DFT results

tetragonal Cu₂PdWTe₄ (space group P-42m, tetragonal) was studied in r2SCAN, where its volume equals 26.4 Å³ per atom.
Within r2SCAN, Na2MgSiS4 (space group I-4) is found to have a volume of 23.1 Å³ per atom.
orthorhombic TiBN (space group Cmcm, orthorhombic) was studied in r2SCAN, where its volume equals 8.5 Å³ per atom.
Within MACE-MPA-0 (machine-learned potential), cubic ZrPtGe (space group F-43m, cubic) (-1% equibiaxial strain in (111)) is found to have a volume of 19.6 Å³ per atom. Experimentally, unstrained ZrPtGe (Pnma) has a volume of 16.91 Å³/atom (295 K, diffraction).
Within r²SCAN+rVV10, triclinic RaThBr₆ (space group P-1, triclinic) is found to have a volume of 32.6 Å³ per atom.
tetragonal Mn₂Ni₄AlGe (space group P4/mmm, tetragonal) was studied in r2SCAN, where its volume equals 12.0 Å³ per atom.
Within r2SCAN, orthorhombic Al₃AsS₃ (space group Pmm2, orthorhombic) is found to have a volume of 22.5 Å³ per atom.
AuCu3-type YIn₃ (-4.5% equibiaxial strain in (001)) was studied in r2SCAN, where its volume equals 23.3 Å³ per atom. In experiments on unstrained YIn3 (Pm-3m), the volume is 24.33 Å³/atom (diffraction).
Within r²SCAN+rVV10, orthorhombic Na₂LiInAs₂ (space group Ibam, orthorhombic) is found to have a volume of 22.5 Å³ per atom.
Within PBE, rhombohedral calcium metagermanate (space group R-3c, rhombohedral) is found to have a volume of 14.9 Å³ per atom. As measured, CaGeO3 (Pnma) has a volume of 10.32 Å³/atom (diffraction).
trigonal ordered Hg₀.₅Zn₀.₅S (space group P3m1, trigonal) was studied in PBEsol, where its volume equals 22.2 Å³ per atom.
Within PBE0, tetragonal SrLa₂Ga₂O₇ (space group I4/mmm, tetragonal) is found to have a volume of 12.7 Å³ per atom.